A manganese-on-scandium substitution in BaAgScSe₃ (No. 11) was studied in r2SCAN+rVV10 with HSE06 band edges, where its trap level E_t − E_v (0/-1) equals 0.29 eV and its trap depth E_c − E_t (0/-1) equals 1.13 eV.

Al₇C₃N₃ (No. 186) was studied in r²SCAN, where its cell volume per atom equals 11.1 Å^3/atom. Experimentally, Al7C3N3 (P63mc) has a volume of 10.99 Å³/atom (diffraction).

KNa₂Au₃SbAs (No. 160) was studied in LDA (remark: without LO-TO splitting), where its highest phonon wavenumber at q = 0 (without LO–TO splitting) equals 232 cm^-1.

Within r²SCAN, LiCd₂IO₆ (No. 148) is found to have a Cd 4d orbital occupancy per atom of 9.9, an occupied Cd 4d band centre relative to the VBM of -6.34 eV, an I 5p orbital occupancy per atom of 1.4, an occupied I 5p band centre relative to the VBM of -6.03 eV, an O 2p orbital occupancy per atom of 5.1 and an occupied O 2p band centre relative to the VBM of -2.32 eV.

a ZnGeP₂(100)/AlP(100) stack, coincidence cell 2 was studied in HSE06 (remark: not checked against measurements), where its VBO (ZnGeP₂ relative to AlP) equals 0.66 eV and its CBO (ZnGeP₂ relative to AlP) equals 0.26 eV.

Ni4SnGe3 (Imm2) was studied in r²SCAN, where its magnetic moment per atom equals 0.00 μB/atom.

the TiVMo₂N₄(112̄0) surface (No. 156) (slab thickness = 5.6 Å) was studied in AM05 (remark: doubtful: it includes the strain energy of another functional's geometry), where its specific surface energy equals 2.73 J m-2.

Within r²SCAN, ScTaFeCo (No. 216) is found to have a density of states at the Fermi level of 0.42 per eV per atom.

Bi₂Se₂S (No. 166) was studied in r2SCAN+rVV10, where its density of states effective mass for electrons equals 0.19 mₑ, its conduction-band effective DOS at 300 K equals 2.2e+18 per cm³, its energy of the next conduction band above the lowest one equals 1.09 eV, its hole effective mass m_h* equals 0.35 mₑ, its hole DOS mass m_dh equals 0.32 mₑ and its N_v at 300 K equals 4.6e+18 per cm³.

Ti₂CN (No. 74) (wavelength: 633, thickness: 10) was studied in PBEsol, from the optical spectrum, where its ω_p,intra equals 5.62 eV.

LaNi₃Ga₄ (No. 123) was studied in r²SCAN, where its EFG tensor eigenvalue V_zz for La equals 9.25 ×10²¹ V/m², its asymmetry parameter of the electric field gradient at La equals 0.00, its unsigned quadrupole coupling constant (QCC) of La equals 46.1 MHz, its highest NQR transition frequency for La equals 9.87 MHz, its EFG tensor eigenvalue V_zz for Ga equals 3.55 ×10²¹ V/m² and its asymmetry parameter of the electric field gradient at Ga equals 0.70.

Within r²SCAN, TaNb (No. 221) is found to have an unscreened Drude plasma energy of 8.97 eV, a first (lowest) plasmon energy of 11.27 eV, a −Re(ε)/Im(ε) at a wavelength of 633 nm of 0.29, an absorptance averaged over the solar spectrum in the opaque limit of 32 %, a visible light transmittance of a 10 nm film of 34 % and an average interband ε₂ between 800 and 2500 nm of 6.9.

the Ca₄Ta₂O₉(1 0 3̄) surface (No. 14) (Ca₂Ta₂O₅-terminated, with O beneath) was studied in r²SCAN, where its outward shift δz of outer Ta atoms with respect to mid-slab equals -0.23 angstrom.

CsWMoO₆F (No. 1) was studied in r2SCAN+rVV10, where its magnetic moment per atom equals 0.00 μB/atom.

Within r²SCAN, Ti7MnAl24 (P4/mmm) is found to have a cell volume per atom of 15.5 Å^3/atom.

Within PET-OMat-S (machine-learned potential), NaBiS₂ (No. 160) is found to have a lowest optical phonon frequency at Γ (imaginary shown as negative) of 77.50 cm^-1.

Within PET-OMat-S (machine-learned potential), Ga₂SbAs (No. 8) (Cm site ordering, fraction of unlike pairs = 54%) is found to have a formation energy from the elements of -0.21 eV per atom.

Within r²SCAN, SmNiGa₄ (No. 63) is found to have an elastic constant C11 of 174 GPa, an elastic constant C12 of 51.0 GPa, an elastic constant C13 of 75.7 GPa, an elastic constant C22 of 168 GPa, an elastic constant C23 of 54.1 GPa and an elastic constant C33 of 154 GPa.

Within r²SCAN, Ba₂PtGa (No. 11) is found to have a Drude plasma energy ħΩ_p of 2.98 eV, a root mean square (RMS) electron velocity on the Fermi surface of 3.62 ×10⁵ m/s, a product of resistivity and mean free path of 22.2 ×10⁻¹⁶ Ω m², a minimum plasma frequency of 1.85 eV, a largest principal plasma frequency of 4.31 eV and a resistivity scaling figure of merit ρλ for the best axis of 12.4 ×10⁻¹⁶ Ω m².

Within r2SCAN+rVV10, K₄HgP₂ (No. 166) (T/K = 300) is found to have a phonon thermal conductivity along the a axis of 1.5 W/mK, a κ_L,b of 1.5 W/mK and a lattice thermal conductivity along [001] of 1.4 W/mK.

Ni₆SnSb (No. 187) ((1+1) SL) was studied in PBEsol+DMFT, where its largest long-lived d-shell local moment in the paramagnetic state equals 0.090 Bohr magnetons, its max. d-shell μ_inst equals 0.981 Bohr magnetons and its mass enhancement m*/m equals 1.509.

LaCo9Ga4 (I4/mcm) was studied in r²SCAN, where its La 5d orbital occupancy per atom equals 2.3, its normalized first moment of the occupied La 5d projected density of states about E_F equals -2.76 eV, its La 4f orbital occupancy per atom equals 0.2, its normalized first moment of the occupied La 4f projected density of states about E_F equals -1.62 eV, its Co 3d orbital occupancy per atom equals 7.8 and its normalized first moment of the occupied Co 3d projected density of states about E_F equals -2.57 eV.

Pt₆Ga₈Al (No. 148) was studied in r²SCAN, where its unscreened Drude plasma energy equals 5.20 eV, its smallest eigenvalue of the unscreened plasma frequency tensor equals 4.16 eV, its first (lowest) plasmon energy equals 15.64 eV, its absorptance averaged over the solar spectrum in the opaque limit equals 45 %, its visible light transmittance of a 10 nm film equals 25 % and its width of the energy range where the principal components of Re ε differ in sign equals 0.00 eV.

Interstitial H in Sr3CaO4 (Cmmm) (in the growth that favours it most) was studied in r2SCAN with HSE06 band edges, where its defect formation energy ΔH_D,q (q = +1, E_F = E_V) equals -1.35 eV and its defect formation energy ΔH_D,q (q = -1, E_F = E_V) equals 5.37 eV.

Within HSE06 + SOC, MgHg₂Te₃ (No. 9) is found to have an intrinsic charge-carrier density (n_i, 600 K) of 5.4e+15 per cm³ and an intrinsic charge-carrier density (n_i, 900 K) of 1.3e+17 per cm³.

Within r2SCAN+rVV10, KAg₂SnCl₈ (No. 2) is found to have a calculated E_g of 0.00 eV.

Within r²SCAN, MgZr₃Pd₄ (No. 139) is found to have a theoretical density of 8.38 g/cm^3.

Within r²SCAN, IrSnP (P21/c) is found to have a dip position in the reflection spectrum of 580 nm and a reflectance at the local minimum of the reflection spectrum of 35 %.

YMn₂Ga₅ (No. 139) was studied in r²SCAN, where its formation energy from the elements equals -0.37 eV per atom.

Bromine hopping between interstitial positions in zircon-type HfSiO₄ (No. 141) (q = -1) was studied in r²SCAN (remark: In r2SCAN a form with the displaced host atom further from the guest, or the host further rearranged, lies up to 1.1 eV below the lowest compact form), where its migration barrier height along [0 0 1] equals 0.19 eV and its upper-bound estimate of the three-dimensional migration energy barrier equals 1.20 eV.

BaHf4Se8 (R-3m) was studied in r2SCAN+rVV10, where its interband ε_2 at 0.5 eV equals 3.1, its interband ε_2 at 0.75 eV equals 0.62, its interband ε_2 at 1 eV equals 0.21, its interband ε_2 at 1.25 eV equals 0.06, its interband ε_2 at 1.5 eV equals 0.05 and its interband ε_2 at 2 eV equals 0.47.

La₂Co₂Ru (No. 12) was studied in r²SCAN, where its formation energy from the elements equals 0.10 eV per atom.